DFT results

## Sc<sub>3</sub>HfCu<sub>2</sub> (#123)
DFT (PBEsol) results
elastic stiffness constant C<sub>33</sub>: 133.7 GPa
elastic stiffness constant C<sub>44</sub>: 54.76 GPa
directionally averaged bare plasma frequency: 3.688 eV
ab-plane unscreened plasma frequency: 4.046 eV
c-axis Drude plasma frequency: 2.840 eV
⟨ρλ⟩ (orientational average): 12.67 10⁻¹⁶ Ω m²

## Zr<sub>2</sub>CoPtCu<sub>2</sub>Sn<sub>2</sub> (#115)
r2SCAN meta-GGA results
elastic stiffness constant C<sub>33</sub>: 181.4 GPa
elastic stiffness constant C<sub>44</sub>: 63.76 GPa
Poisson's ratio from the Hill-averaged bulk and shear moduli: 0.380
polycrystalline P-wave velocity: 4.566 km s⁻¹
S-wave velocity of the polycrystalline material: 2.007 km s⁻¹
Debye temperature from elastic constants: 265.0 K

## alpha-yttrium
HSE06+D3 results
elastic stiffness constant C<sub>33</sub>: 80.5 GPa
elastic stiffness constant C<sub>44</sub>: 30.1 GPa
elastic stiffness constant C<sub>66</sub>: 32.2 GPa
experiment: C33 = 76.9 GPa, C44 = 24 GPa, C66 = 24.7 GPa (hexagonal, single crystal, 298 K)

## Ca<sub>3</sub>Cr<sub>2</sub>Si<sub>3</sub>O<sub>12</sub> (#230)
DFT-LDA results
elastic stiffness constant C<sub>33</sub>: 319 GPa
elastic stiffness constant C<sub>44</sub>: 83.8 GPa
elastic stiffness constant C<sub>66</sub>: 83.8 GPa
experiment: C44 = 84 GPa (uvarovite, garnet, single crystal, 298 K)

## Mg<sub>4</sub>Pd<sub>2</sub>SnGe (#187)
DFT (PBEsol) results
elastic stiffness constant C<sub>33</sub>: 135.1 GPa
elastic stiffness constant C<sub>44</sub>: 32.30 GPa
Poisson's ratio from the Hill-averaged bulk and shear moduli: 0.296
polycrystalline P-wave velocity: 4.854 km s⁻¹
S-wave velocity of the polycrystalline material: 2.613 km s⁻¹
Debye temperature from elastic constants: 327.6 K

## lithium metagermanate (#36)
r²SCANh results
elastic stiffness constant C<sub>33</sub>: 143 GPa
elastic stiffness constant C<sub>44</sub>: 57.9 GPa
elastic stiffness constant C<sub>66</sub>: 38.7 GPa

## VCr7 (I4/mmm), at 6 GPa
HSE06 hybrid DFT results
elastic stiffness constant C<sub>33</sub>: 597.9 GPa
elastic stiffness constant C<sub>44</sub>: 103.8 GPa
Poisson's ratio from the Hill-averaged bulk and shear moduli: 0.302
polycrystalline P-wave velocity: 8.019 km s⁻¹
S-wave velocity of the polycrystalline material: 4.271 km s⁻¹
Debye temperature from elastic constants: 637.5 K

## Ti6Ta2Mo (P-3)
DFT (PBEsol) results
elastic stiffness constant C<sub>33</sub>: 262.3 GPa
elastic stiffness constant C<sub>44</sub>: 33.37 GPa
Poisson's ratio from the Hill-averaged bulk and shear moduli: 0.365
polycrystalline P-wave velocity: 4.909 km s⁻¹
S-wave velocity of the polycrystalline material: 2.263 km s⁻¹
Debye temperature from elastic constants: 297.4 K

## platinum (#225)
vdW-DF-cx results
elastic stiffness constant C<sub>33</sub>: 346 GPa
elastic stiffness constant C<sub>44</sub>: 71.1 GPa
elastic stiffness constant C<sub>66</sub>: 71.1 GPa
experiment: C44 = 76.5 GPa (single crystal, 300 K)

## Hf<sub>2</sub>ZrC<sub>2</sub> (#166)
DFT (PBEsol) results
elastic stiffness constant C<sub>33</sub>: 300.1 GPa
elastic stiffness constant C<sub>44</sub>: 38.78 GPa
directionally averaged bare plasma frequency: 3.384 eV
ab-plane unscreened plasma frequency: 3.672 eV
c-axis Drude plasma frequency: 2.716 eV
⟨ρλ⟩ (orientational average): 19.02 10⁻¹⁶ Ω m²

## barium boride (#221)
B3LYP results
elastic stiffness constant C<sub>33</sub>: 380 GPa
elastic stiffness constant C<sub>44</sub>: 110 GPa
elastic stiffness constant C<sub>66</sub>: 110 GPa

## potassium iodide (#225)
revTPSS results
elastic stiffness constant C<sub>33</sub>: 24.3 GPa
elastic stiffness constant C<sub>44</sub>: 3.6 GPa
elastic stiffness constant C<sub>66</sub>: 3.6 GPa
experiment: C44 = 3.8 GPa (single crystal, 298 K)

## Pt<sub>5</sub>Li (#123)
r2SCAN meta-GGA results
elastic stiffness constant C<sub>33</sub>: 120.0 GPa
elastic stiffness constant C<sub>44</sub>: 66.03 GPa
Poisson's ratio from the Hill-averaged bulk and shear moduli: 0.318
polycrystalline P-wave velocity: 3.397 km s⁻¹
S-wave velocity of the polycrystalline material: 1.756 km s⁻¹
Debye temperature from elastic constants: 238.9 K

## stannic selenide (#166)
r²SCAN+D3(BJ) results
elastic stiffness constant C<sub>33</sub>: 26.60 GPa
elastic stiffness constant C<sub>44</sub>: 7.11 GPa
Poisson's ratio from the Hill-averaged bulk and shear moduli: 0.251

## CsLiPtF<sub>6</sub> (#149)
DFT (PBEsol) results
elastic stiffness constant C<sub>33</sub>: 46.81 GPa
elastic stiffness constant C<sub>44</sub>: 11.43 GPa
Poisson's ratio from the Hill-averaged bulk and shear moduli: 0.318
polycrystalline P-wave velocity: 2.867 km s⁻¹
S-wave velocity of the polycrystalline material: 1.481 km s⁻¹
Debye temperature from elastic constants: 189.0 K

## NbMoWAl (#123), superlattice with a 1 + 1 repeat
DFT (PBEsol) results
elastic stiffness constant C<sub>33</sub>: 254.2 GPa
elastic stiffness constant C<sub>44</sub>: 132.1 GPa
Poisson's ratio from the Hill-averaged bulk and shear moduli: 0.345
polycrystalline P-wave velocity: 5.490 km s⁻¹
S-wave velocity of the polycrystalline material: 2.672 km s⁻¹
Debye temperature from elastic constants: 356.7 K